formula & symmetry & measured & method & volume [A^3/atom] \\
\hline
CuTbSb$_{2}$ & P4/nmm & volume = 22.33 Å³/atom (diffraction) & r2SCAN & 22.9 \\
Ba3Zn4Ge4 & Immm & - & r2SCAN & 24.7 \\
Co$_{2}$TiSi$_{6}$ & P-3m1 & - & PBEsol & 13.8 \\
Ba2HfTe4 & P21/m & - & r2SCAN+rVV10 & 39.6 \\